Computed values

[r2SCAN] Zn2Au2Pd3 (R-3m): interband ε2 at 3 eV = 9.3, interband ε2 at 5 eV = 4.8
[r2SCAN] SiO2 (Imma): per-atom electron population of the occupied Si(3p) states = 0.9, centre of gravity of the occupied Si 3p states with respect to the top of the valence band = -4.78 eV, per-atom electron population of the occupied O(2p) states = 5.2, centre of gravity of the occupied O 2p states with respect to the top of the valence band = -2.90 eV
[MACE-MPA-0 (machine-learned potential)] ordered In0.8Ga0.2P0.8As0.2 (I-4m2) (remark: without LO-TO splitting): highest-frequency Γ mode without LO–TO splitting = 329 cm⁻¹
[MACE-MPA-0 (machine-learned potential)] Ni4PtZr (F-43m), 5 GPa: lowest zone-center optical phonon frequency (negative if imaginary) = 108.7 cm⁻¹
[r2SCAN] C12H16AgBF4N4O2 (P-4) (remark: signs depend on the cell's orientation): SHG tensor component d14 = 0.60 pm/V, SHG tensor component d31 = -0.38 pm/V
[r2SCAN+rVV10] C7H8MnO7 (P3_221): mean net atomic charge of Mn from Bader analysis = 1.59 e, mean net atomic charge of H from Bader analysis = 0.49 e, mean net atomic charge of C from Bader analysis = 0.47 e, mean net atomic charge of O from Bader analysis = -1.26 e
[r2SCAN] ZnNiIrSr, (11-20)-cut slab, roughly 8 angstroms thick: near-Fermi-level density of states (DOS, window half-width ≈ 0.2 eV) = 0.662 states/eV per atom
[r2SCAN] ordered Hf0.5Zr0.5O2 (Pc), yttrium dopant on a zirconium site complexed with a tantalum dopant on a hafnium site, alloy in an ordered configuration (remark: some electrons of Ta_Hf–Y_Zr(-3) may be the host's own): pairing energy (positive = bound) for (Ta_Hf-Y_Zr)^-3 formed from Ta_Hf^-2 + Y_Zr^-1 = -0.04 eV
[r2SCAN+rVV10] CsMgAuS2 (Cmme): effective mass of holes in the a direction = 0.22 m_0, hole effective mass along the c axis = 1.5 m_0, b-axis hole mass mh,b = 33 m_0
[HSE06] Ge3Si8C (Cm), neutral germanium vacancy (next to 1 C), supercell of 36 atoms: near-Fermi-level density of states (DOS, window half-width ≈ 0.4 eV) = 0.112 states/eV per atom
[r2SCAN+rVV10] C18H13NO2 (P-1): computed direct band gap = 1.59 eV
[r2SCAN+D3(BJ)] SnLiRbCl6 (P312), 2 GPa: lowest zone-center optical phonon frequency (negative if imaginary) = 40.46 cm⁻¹, mean high-frequency relative permittivity = 2.771, long-wavelength refractive index n∞ averaged over polarisation directions = 1.665, birefringence (ne − no) = -0.061
[PET-OMAD-S+D3(BJ) (machine-learned potential)] ordered Al0.5Ga1.5Se2Te (Cm): lowest zone-center optical phonon frequency (negative if imaginary) = 38.38 cm⁻¹
[PBEsol+DMFT] NiSc2As (Amm2), (001) biaxial strain, ε∥ = -3%, ε⊥ = 0: max. long-lived d moment (PM state) = 0.053 μ_B, highest instantaneous on-site magnetic moment of the d electrons = 1.017 μ_B, quasiparticle mass enhancement = 1.064
[r2SCAN+rVV10] I4/mmm Ca4As2O(001) on R-3 BaSnF6(10-10): work of interfacial separation = 0.79 J m⁻², shortest nearest-neighbor distance across the interface = 2.20 Å, potential step due to the interface dipole = 0.39 eV
[r2SCAN] AlB2-type CrB2, (0001) biaxial strain, ε∥ = +2%, ε⊥ = 0: near-Fermi-level density of states (DOS, window half-width ≈ 0.2 eV) = 0.308 states/eV per atom, average vF = 4.558 10⁵ m/s, spin polarization ratio near the Fermi energy = 44.67 %, largest single-site spin moment (m_max) = 2.151 μ_B; vs measured: unstrained CrB2 (hexagonal C32 (AlB2-type), P6/mmm): ordered moment 0.5 μB (single crystal, for Cr, neutron scattering)
[r2SCAN] Zn4Zr3Se (I4/mcm): optical dielectric constant (real part, 633 nm) = -1.2, optical dielectric constant (imaginary part, 633 nm) = 22
[r2SCAN+SOC] ordered Hg0.5Cd0.5Te (Cm) (remark: The undoped crystal's own electrons and holes change the coefficient by 10 μV/K or more up to 10¹⁸ per cm³ at 300 K, up to 10¹⁹ at 600 K and up to 10¹⁹ at 900 K, and the second set's often at heavier doping and lower temperature too. Those values, of which some even have their sign reversed, hang on the gap, and on giving electrons and holes the same relaxation time. r2SCAN usually makes a gap too narrow. HSE06 gives these bands a gap of 0.46 eV): ni(300 K) = 1.3e+17 per cm³, ni(600 K) = 1.1e+18 per cm³, ni(900 K) = 3.5e+18 per cm³
[HSE06] hexagonal BiK3 (P6_3cm): computed direct band gap = 0.53 eV, computed Eg (with SOC) = 0.00 eV
[r2SCAN+rVV10] CeSr2S4 (Pbam): single-crystal elastic constant C11 = 98.2 GPa, single-crystal elastic constant C12 = 35.7 GPa, single-crystal elastic constant C13 = 38.3 GPa, single-crystal elastic constant C22 = 66.3 GPa, single-crystal elastic constant C23 = 41.4 GPa, single-crystal elastic constant C33 = 100 GPa
[r2SCAN] SrCa4O5 (C2/m), (31-2) surface: γ_surf = 0.73 J m⁻²
[r2SCAN+rVV10 with HSE06 band edges] Fm-3m Na2Te(111) on R-3 NiTiO3(0001): valence band discontinuity ΔEv (positive if higher in Na2Te) = 0.96 eV, conduction band discontinuity ΔEc (positive if higher in Na2Te) = -0.49 eV
[r2SCAN] amorphous Zr2Al2O7, interstitial B, mean over sites (remark: the same calculation in HSE06 failed its lab check; a learned potential made the glass): (+3/+2) defect level above the top of the valence band = 3.11 eV, (+2/+1) defect level above the top of the valence band = 2.88 eV, (+3/+1) defect level above the top of the valence band = 3.00 eV
[r2SCAN] Pb3InZr5 (P6_3/mcm): product of resistivity and electron mean free path along the least favourable axis = 37.7 ×10⁻¹⁶ Ω m²
[r2SCAN+rVV10] HfSn2S2Se4 (P3m1): heat of formation = -0.89 eV per atom
[r2SCAN] SnAlV4 (P4/mmm): heat of formation = -0.18 eV per atom
[PET-MAD-S 1.6 (machine-learned potential)] Sc3Ru2Cu (P4/mmm): compression modulus = 110 GPa
[r2SCAN] NbGa7Cu8O16 (P1): compression modulus = 78 GPa
[HSE06] CdGeN2 (Pna21): electron complexity factor (HSE06) = 1, HSE06 electron effective mass along the lightest direction = 0.18 m_0, effective mass m* of electrons along the axis of largest mass from the HSE06 hybrid functional = 0.20 m_0, assured HSE06 conduction-band complexity factor = 1, assured electron density-of-states effective mass (HSE06) = 0.18 m_0, minimum direct CB1–CB2 splitting near the CBM (HSE06, up to 5 eV) = 3.01 eV
[r2SCAN and r2SCAN+rVV10] In2CdSiAs4 (I-42m): high-frequency dielectric constant = 11.9, ionic dielectric constant = 2.86, RI = 3.45, double refraction = 0.008, sub-bandgap reflectance = 0.303, αel = 38.7 Å³ per formula unit
[r2SCAN+rVV10 with HSE06 band edges] orthorhombic ScAlO3(001) with a c-BN(110) overlayer: valence band discontinuity ΔEv (positive if higher in BN) = 1.06 eV, conduction band discontinuity ΔEc (positive if higher in BN) = 0.32 eV
[r2SCAN+SOC] Y2CH2 (P-3m1) (remark: The undoped crystal's own electrons and holes change the coefficient by 10 μV/K or more up to 10²⁰ per cm³ at 300 K, up to 10²⁰ at 600 K and up to 10²⁰ at 900 K, and the second set's often at heavier doping and lower temperature too. Those values, of which some even have their sign reversed, hang on the overlap, and on giving electrons and holes the same relaxation time. r2SCAN can close a real gap. HSE06 gives these bands no gap): ni(300 K) = 2.1e+20 per cm³, ni(600 K) = 2.4e+20 per cm³, ni(900 K) = 2.8e+20 per cm³